| Crystal | Symmetry | System | experiment | Theory | Remark | Result |
|---|---|---|---|---|---|---|
| FLaSe2 | Cm | - | - | r²SCAN | - | energy above the convex hull 79 meV per atom; cohesive energy per atom 4.91 eV per atom; mass per unit volume 5.71 g/cm3 |
| As3P2TeY6 | C2/m | - | - | r²SCAN | - | B0 82 GPa |
| C10H24GaN3 | P-1 | - | - | r2SCAN+rVV10 shifted to the HSE06 gap | - | optical absorption edge at 1 μm⁻¹ (direct transitions only) 5.85 eV; calculated energy difference ΔE (absorption onset minus band gap) 0.30 eV; optical absorption edge at 10 μm⁻¹ (direct transitions only) 6.88 eV; α_dir(589 nm) 0.00 per μm; ideal solar cell efficiency for a 0.5 μm thick absorber with direct absorption only 0.0 % |
| CaFeO5Sb | C2/c | - | - | r2SCAN+U, with HSE06's ε∞ | - | static k value 13.1 |
| CaGd2O3 | I4/mmm | - | - | r²SCAN | - | formation energy -3.04 eV per atom |
| ScCuZnIn | F-43m | - | - | r²SCAN | - | B0 96 GPa |
| AlGeP | P3m1 | C-on-P substitution, 1c (2/3, 1/3, 0.41), at the chemical potentials most favorable to the defect | - | r2SCAN with HSE06 band edges | - | formation energy in the 0 charge state with the Fermi level at the valence band maximum 1.50 eV; formation energy in the -1 charge state with the Fermi level at the valence band maximum 1.53 eV |
| Ag2Pd3PtS6 | P-3m1 | - | - | GGA-PBEsol | - | polycrystalline shear modulus in the Voigt-Reuss-Hill approximation 21.32 GPa; Young's modulus E in the Hill approximation 58.30 GPa; elastic stiffness c11 128.0 GPa; elastic stiffness c12 59.44 GPa; elastic stiffness c13 55.20 GPa; elastic stiffness c33 82.07 GPa |
| orthophosphoric acid (H3PO4) | P21/c | - | volume 8.77 Å³/atom (295 K, diffraction) | BLYP | it relaxed far from the starting structure | average volume per atom 18.7 Å3/atom |
| Ba2HO9V3 | P21/m | - | - | r2SCAN+U | - | elastic tensor component C46 2.0 GPa |
| amorphous Sn49Si30Zn15In6 oxide | - | - | - | r2SCAN+rVV10 | a learned potential made the glass | mass density ρm 5.120 g/cm3; E 91.4 GPa; average cation coordination number 4.96; bond length (mean) 1.948 Å; E_form -2.08 eV per atom |
| CoF6Sb | P-1 | - | - | r2SCAN+U+rVV10 | - | calculated bandgap 3.68 eV |